Calculations on α-Mg2SiO4 with DFT (r2SCAN) yield a volume V at room temperature of 10.48 Å³ per atom, a ρ(300 K) of 3.19 g/cm³, a bulk modulus without zero-point or thermal effects of 130 GPa, a 0 K bulk modulus of 125 GPa, a 300 K bulk modulus of 123 GPa and a Cp(300 K) of 119.0 J/(mol K). Experiment gives it a volume of 10.37 Å³/atom (295 K, diffraction), a density of 3.22 g/cm³ (olivine), a bulk modulus of 128 GPa (forsterite, adiabatic) and a heat capacity of 118.72 J/(mol K) (forsterite, 298.15 K).